Cs2CuMnCl6 (P4/nmm) was studied in r²SCAN+U+rVV10, where its heat capacity C_v at 50 K equals 106 J/(mol K), its heat capacity C_v at 100 K equals 183 J/(mol K), its heat capacity C_v at 200 K equals 228 J/(mol K), its heat capacity C_v at 298 K equals 239 J/(mol K), its heat capacity C_v at 600 K equals 247 J/(mol K) and its heat capacity C_v at 1000 K equals 248 J/(mol K).
the Sr-Zn-Sn compound SrZnSn (P63/mmc) was studied in DFT-r2SCAN, where its heat capacity C_v at 50 K equals 36.9 J/(mol K), its heat capacity C_v at 100 K equals 60.0 J/(mol K), its heat capacity C_v at 200 K equals 70.5 J/(mol K), its heat capacity C_v at 298 K equals 72.9 J/(mol K), its heat capacity C_v at 600 K equals 74.4 J/(mol K) and its heat capacity C_v at 1000 K equals 74.7 J/(mol K).
Within DFT-r2SCAN, NaZnHSe (R-3m) is found to have a heat capacity C_v at 50 K of 28.8 J/(mol K), a heat capacity C_v at 100 K of 54.8 J/(mol K), a heat capacity C_v at 200 K of 72.0 J/(mol K), a heat capacity C_v at 298 K of 80.0 J/(mol K), a heat capacity C_v at 600 K of 90.4 J/(mol K) and a heat capacity C_v at 1000 K of 95.6 J/(mol K).
the calcium vanadium oxide Ca2V3O8 (C2/m) was studied in r²SCAN+U, where its heat capacity C_v at 50 K equals 25 J/(mol K), its heat capacity C_v at 100 K equals 86 J/(mol K), its heat capacity C_v at 200 K equals 188 J/(mol K), its heat capacity C_v at 298 K equals 243 J/(mol K), its heat capacity C_v at 600 K equals 299 J/(mol K) and its heat capacity C_v at 1000 K equals 315 J/(mol K).
Within DFT-r2SCAN, CuBS2 (P21) is found to have a heat capacity C_v at 50 K of 18.4 J/(mol K), a heat capacity C_v at 100 K of 40.8 J/(mol K), a heat capacity C_v at 200 K of 66.4 J/(mol K), a heat capacity C_v at 298 K of 78.8 J/(mol K), a heat capacity C_v at 600 K of 92.8 J/(mol K) and a heat capacity C_v at 1000 K of 97.2 J/(mol K).
Within DFT-r2SCAN, the copper magnesium scandium selenide Cu3MgScSe4 (P-43m) is found to have a heat capacity C_v at 50 K of 82.8 J/(mol K), a heat capacity C_v at 100 K of 151.2 J/(mol K), a heat capacity C_v at 200 K of 198.0 J/(mol K), a heat capacity C_v at 298 K of 211.5 J/(mol K), a heat capacity C_v at 600 K of 221.4 J/(mol K) and a heat capacity C_v at 1000 K of 223.2 J/(mol K).
the silver aluminum fluoride Ag6AlF12 (R-3) was studied in DFT-r2SCAN, where its heat capacity C_v at 50 K equals 142 J/(mol K), its heat capacity C_v at 100 K equals 264 J/(mol K), its heat capacity C_v at 200 K equals 380 J/(mol K), its heat capacity C_v at 298 K equals 424 J/(mol K), its heat capacity C_v at 600 K equals 460 J/(mol K) and its heat capacity C_v at 1000 K equals 469 J/(mol K).
C4H5FO2 (P21/c) was studied in r²SCAN+rVV10, where its heat capacity C_v at 50 K equals 36 J/(mol K), its heat capacity C_v at 100 K equals 65 J/(mol K), its heat capacity C_v at 200 K equals 96 J/(mol K), its heat capacity C_v at 298 K equals 124 J/(mol K), its heat capacity C_v at 600 K equals 191 J/(mol K) and its heat capacity C_v at 1000 K equals 235 J/(mol K).
Ag2GeS3 (Imm2) was studied in DFT-r2SCAN, where its heat capacity C_v at 50 K equals 55.2 J/(mol K), its heat capacity C_v at 100 K equals 91.8 J/(mol K), its heat capacity C_v at 200 K equals 126.6 J/(mol K), its heat capacity C_v at 298 K equals 138.0 J/(mol K), its heat capacity C_v at 600 K equals 146.4 J/(mol K) and its heat capacity C_v at 1000 K equals 148.8 J/(mol K).
CrSiF6 (P-1) was studied in r²SCAN+U, where its heat capacity C_v at 50 K equals 26.4 J/(mol K), its heat capacity C_v at 100 K equals 63.2 J/(mol K), its heat capacity C_v at 200 K equals 118.4 J/(mol K), its heat capacity C_v at 298 K equals 150.4 J/(mol K), its heat capacity C_v at 600 K equals 184.0 J/(mol K) and its heat capacity C_v at 1000 K equals 193.6 J/(mol K).
the Hg-In compound HgIn (R-3m) was studied in DFT-r2SCAN, where its heat capacity C_v at 50 K equals 38.4 J/(mol K), its heat capacity C_v at 100 K equals 46.4 J/(mol K), its heat capacity C_v at 200 K equals 49.0 J/(mol K), its heat capacity C_v at 298 K equals 49.4 J/(mol K), its heat capacity C_v at 600 K equals 49.8 J/(mol K) and its heat capacity C_v at 1000 K equals 49.8 J/(mol K).
ZnBa2S2F2 (P-4m2) was studied in DFT-r2SCAN, where its heat capacity C_v at 50 K equals 47.6 J/(mol K), its heat capacity C_v at 100 K equals 105.7 J/(mol K), its heat capacity C_v at 200 K equals 150.5 J/(mol K), its heat capacity C_v at 298 K equals 163.1 J/(mol K), its heat capacity C_v at 600 K equals 171.5 J/(mol K) and its heat capacity C_v at 1000 K equals 173.6 J/(mol K).
Within DFT-r2SCAN, the thulium uranium oxide Tm6UO12 (R-3) is found to have a heat capacity C_v at 50 K of 74 J/(mol K), a heat capacity C_v at 100 K of 173 J/(mol K), a heat capacity C_v at 200 K of 310 J/(mol K), a heat capacity C_v at 298 K of 378 J/(mol K), a heat capacity C_v at 600 K of 445 J/(mol K) and a heat capacity C_v at 1000 K of 464 J/(mol K).
MnRhTeO6 (P-31c) was studied in r²SCAN+U, where its heat capacity C_v at 50 K equals 19.8 J/(mol K), its heat capacity C_v at 100 K equals 61.2 J/(mol K), its heat capacity C_v at 200 K equals 128.7 J/(mol K), its heat capacity C_v at 298 K equals 167.4 J/(mol K), its heat capacity C_v at 600 K equals 207.0 J/(mol K) and its heat capacity C_v at 1000 K equals 217.8 J/(mol K).
AgB2O4 (I-42d) was studied in DFT-r2SCAN, where its heat capacity C_v at 50 K equals 11.2 J/(mol K), its heat capacity C_v at 100 K equals 30.8 J/(mol K), its heat capacity C_v at 200 K equals 66.5 J/(mol K), its heat capacity C_v at 298 K equals 95.9 J/(mol K), its heat capacity C_v at 600 K equals 144.2 J/(mol K) and its heat capacity C_v at 1000 K equals 161.7 J/(mol K).
Within DFT-r2SCAN, Ba3V2O18P4 (P-1) is found to have a heat capacity C_v at 50 K of 100 J/(mol K), a heat capacity C_v at 100 K of 213 J/(mol K), a heat capacity C_v at 200 K of 364 J/(mol K), a heat capacity C_v at 298 K of 456 J/(mol K), a heat capacity C_v at 600 K of 589 J/(mol K) and a heat capacity C_v at 1000 K of 637 J/(mol K).
thallium iodate (TlIO3) (R3m) was studied in DFT-r2SCAN, where its heat capacity C_v at 50 K equals 50.0 J/(mol K), its heat capacity C_v at 100 K equals 71.5 J/(mol K), its heat capacity C_v at 200 K equals 92.5 J/(mol K), its heat capacity C_v at 298 K equals 103.5 J/(mol K), its heat capacity C_v at 600 K equals 117.5 J/(mol K) and its heat capacity C_v at 1000 K equals 122.0 J/(mol K).
chalcopyrite CuGaTe2 (I-42d) was studied in r²SCAN+rVV10, where its heat capacity C_v at 50 K equals 40.0 J/(mol K), its heat capacity C_v at 100 K equals 72.4 J/(mol K), its heat capacity C_v at 200 K equals 91.2 J/(mol K), its heat capacity C_v at 298 K equals 95.6 J/(mol K), its heat capacity C_v at 600 K equals 98.8 J/(mol K) and its heat capacity C_v at 1000 K equals 99.6 J/(mol K).
Within DFT-r2SCAN, Na4UO5 (I4/m) is found to have a heat capacity C_v at 50 K of 31 J/(mol K), a heat capacity C_v at 100 K of 94 J/(mol K), a heat capacity C_v at 200 K of 175 J/(mol K), a heat capacity C_v at 298 K of 208 J/(mol K), a heat capacity C_v at 600 K of 238 J/(mol K) and a heat capacity C_v at 1000 K of 245 J/(mol K). As measured, Na4UO5 (I4/m) has a heat capacity of 220.6 J/(mol K) (polycrystal, 298.15 K, relaxation calorimetry).
MnCa2GeO6 (P21/c) was studied in r²SCAN+U, where its heat capacity C_v at 50 K equals 15 J/(mol K), its heat capacity C_v at 100 K equals 65 J/(mol K), its heat capacity C_v at 200 K equals 148 J/(mol K), its heat capacity C_v at 298 K equals 190 J/(mol K), its heat capacity C_v at 600 K equals 231 J/(mol K) and its heat capacity C_v at 1000 K equals 243 J/(mol K).
Within r²SCAN+rVV10, AsSeS (P21) is found to have a heat capacity C_v at 50 K of 27.9 J/(mol K), a heat capacity C_v at 100 K of 46.5 J/(mol K), a heat capacity C_v at 200 K of 63.6 J/(mol K), a heat capacity C_v at 298 K of 69.3 J/(mol K), a heat capacity C_v at 600 K of 73.5 J/(mol K) and a heat capacity C_v at 1000 K of 74.4 J/(mol K).
Within DFT-r2SCAN, ScKHBP2O9 (P-1) is found to have a heat capacity C_v at 50 K of 34 J/(mol K), a heat capacity C_v at 100 K of 90 J/(mol K), a heat capacity C_v at 200 K of 172 J/(mol K), a heat capacity C_v at 298 K of 226 J/(mol K), a heat capacity C_v at 600 K of 309 J/(mol K) and a heat capacity C_v at 1000 K of 344 J/(mol K).
BiCa4SbO (I4mm) was studied in r²SCAN+rVV10, where its heat capacity C_v at 50 K equals 55.3 J/(mol K), its heat capacity C_v at 100 K equals 111.3 J/(mol K), its heat capacity C_v at 200 K equals 151.2 J/(mol K), its heat capacity C_v at 298 K equals 163.1 J/(mol K), its heat capacity C_v at 600 K equals 171.5 J/(mol K) and its heat capacity C_v at 1000 K equals 173.6 J/(mol K).
the yttrium indium aluminum sulfide YIn2AlS6 (C2/c) was studied in r²SCAN+rVV10, where its heat capacity C_v at 50 K equals 62 J/(mol K), its heat capacity C_v at 100 K equals 130 J/(mol K), its heat capacity C_v at 200 K equals 200 J/(mol K), its heat capacity C_v at 298 K equals 224 J/(mol K), its heat capacity C_v at 600 K equals 243 J/(mol K) and its heat capacity C_v at 1000 K equals 247 J/(mol K).
Within DFT-r2SCAN, G-phase Al12Mn is found to have a heat capacity C_v at 50 K of 32 J/(mol K), a heat capacity C_v at 100 K of 136 J/(mol K), a heat capacity C_v at 200 K of 251 J/(mol K), a heat capacity C_v at 298 K of 287 J/(mol K), a heat capacity C_v at 600 K of 315 J/(mol K) and a heat capacity C_v at 1000 K of 321 J/(mol K).
Within r²SCAN+rVV10, Zn2TeSe (P3m1) is found to have a heat capacity C_v at 50 K of 37.6 J/(mol K), a heat capacity C_v at 100 K of 70.4 J/(mol K), a heat capacity C_v at 200 K of 90.4 J/(mol K), a heat capacity C_v at 298 K of 95.6 J/(mol K), a heat capacity C_v at 600 K of 98.8 J/(mol K) and a heat capacity C_v at 1000 K of 99.2 J/(mol K).
the cesium dysprosium sulfide CsDyS2 (R-3m) was studied in r²SCAN+rVV10, where its heat capacity C_v at 50 K equals 36.8 J/(mol K), its heat capacity C_v at 100 K equals 66.8 J/(mol K), its heat capacity C_v at 200 K equals 88.4 J/(mol K), its heat capacity C_v at 298 K equals 94.4 J/(mol K), its heat capacity C_v at 600 K equals 98.4 J/(mol K) and its heat capacity C_v at 1000 K equals 99.2 J/(mol K).
Within DFT-r2SCAN, the calcium bismuth oxide CaBiO3 (R3) is found to have a heat capacity C_v at 50 K of 19.5 J/(mol K), a heat capacity C_v at 100 K of 49.5 J/(mol K), a heat capacity C_v at 200 K of 88.5 J/(mol K), a heat capacity C_v at 298 K of 105.0 J/(mol K), a heat capacity C_v at 600 K of 119.0 J/(mol K) and a heat capacity C_v at 1000 K of 122.5 J/(mol K).
Sr2Ag2ZrS5 (C2/m) was studied in DFT-r2SCAN, where its heat capacity C_v at 50 K equals 88 J/(mol K), its heat capacity C_v at 100 K equals 162 J/(mol K), its heat capacity C_v at 200 K equals 219 J/(mol K), its heat capacity C_v at 298 K equals 235 J/(mol K), its heat capacity C_v at 600 K equals 246 J/(mol K) and its heat capacity C_v at 1000 K equals 248 J/(mol K).
BiTiSbO6 (P-31c) was studied in DFT-r2SCAN, where its heat capacity C_v at 50 K equals 33.3 J/(mol K), its heat capacity C_v at 100 K equals 72.0 J/(mol K), its heat capacity C_v at 200 K equals 135.0 J/(mol K), its heat capacity C_v at 298 K equals 171.9 J/(mol K), its heat capacity C_v at 600 K equals 207.9 J/(mol K) and its heat capacity C_v at 1000 K equals 218.7 J/(mol K).
Within r²SCAN+U, the copper iron fluoride Cu2FeF6 (P21/c) is found to have a heat capacity C_v at 50 K of 37.8 J/(mol K), a heat capacity C_v at 100 K of 97.2 J/(mol K), a heat capacity C_v at 200 K of 167.4 J/(mol K), a heat capacity C_v at 298 K of 194.4 J/(mol K), a heat capacity C_v at 600 K of 216.0 J/(mol K) and a heat capacity C_v at 1000 K of 221.4 J/(mol K).
Within DFT-r2SCAN, Bi2DyO4Cl (P4/mmm) is found to have a heat capacity C_v at 50 K of 48.0 J/(mol K), a heat capacity C_v at 100 K of 93.6 J/(mol K), a heat capacity C_v at 200 K of 145.6 J/(mol K), a heat capacity C_v at 298 K of 169.6 J/(mol K), a heat capacity C_v at 600 K of 191.2 J/(mol K) and a heat capacity C_v at 1000 K of 196.0 J/(mol K).